NbPt6Ni2 [C2/m], (100) surface, 22.0 Å film / HSE12s / work function: 5.06 eV
HfPdCuIn [F-43m] / r2SCAN / theoretical band gap with spin-orbit coupling: 0.00 eV
3R-CuInO2 / r2SCAN (remark: without LO-TO splitting) / top optical phonon: 671 cm⁻¹ [observed: highest zone-centre phonon = 678 cm⁻¹ (3-layer polytype, powder, Raman)]
Ac3Cu2AlO9 [P-3m1] / r2SCAN / hole mass (in the ab plane): 2.2 m_e / hole mass (along c): 1.8 m_e
Hg3In4Cl4 [Amm2] / r2SCAN+rVV10 / mean electron mass: 0.29 electron masses
ilmenite-type LiNbO3 [R-3], +1.5% shear strain between [1-100] and [11-20] / HSE06 / lowest optical phonon at the zone centre (negative if imaginary): 162.1 cm⁻¹
orthorhombic CsPbBr3 / r2SCAN and r2SCAN+rVV10 / static permittivity: 11.5 [observed: static permittivity = 20.5 (MHz dielectric measurement)]
Sc4RhGa3 [Pmm2] / r2SCAN / permittivity at 633 nm (ε1): -3.0 / permittivity at 633 nm (ε2): 15
ScSbSe3 [R3m], at 600 K / r2SCAN+rVV10 / median speed (heat carriers along the worst direction): 1.6 km/s / median lifetime (heat carriers along the worst direction): 39 ps
Sr5Bi2OTe [P4/mmm] / SevenNet-0 (machine-learned potential) / lowest optical phonon at the zone centre (negative if imaginary): -41.26 cm⁻¹
SrPd4In [F-43m] / r2SCAN / lattice constant a: 7.674 Å
SrRu2Sb2 [I4/mmm] / r2SCAN / states at the Fermi level per eV per atom of its element (Sr 4d): 0.18 / states at the Fermi level per eV per atom of its element (Ru 4d): 0.42 / states at the Fermi level per eV per atom of its element (Sb 5s): 0.030 / states at the Fermi level per eV per atom of its element (Sb 5p): 0.15
CaBi2Mn3O11(1 1 1) slab [Pn-3] / r2SCAN / surface ionization energy: 6.51 eV
Sr2CaPt4In3 [P-4m2] / r2SCAN / unscreened plasma energy of free electrons: 4.16 eV / least unscreened plasma energy over polarisations: 3.72 eV / lowest plasmon: 10.60 eV / plasmonic quality −ε1/ε2 at 633 nm: 0.50 / sunlight absorbed by an opaque piece: 39 % / daylight through a 10 nm film: 42 %
chalcopyrite In0.5Ga0.5P, P_In defect / r2SCAN with HSE06 band edges / zero phonon line (hole capture at charge 0): 1.10 eV / relaxation energy (hole capture at charge 0): 0.26 eV / mean phonon energy (hole capture at charge 0): 31 meV / lower bound on the Huang Rhys factor (hole capture at charge 0): 8.5 / classical barrier to nonradiative capture (hole capture at charge 0): 0.66 eV / emission peak if radiative (hole capture at charge 0): 0.84 eV
CaPt2Zn [C2/m], V_Zn^0 defect (site 1 of 2), 36-atom cell, from the pure elements / HSE06 (remark: doubtful: it includes the strain energy of another functional's geometry) / defect formation energy: 2.07 eV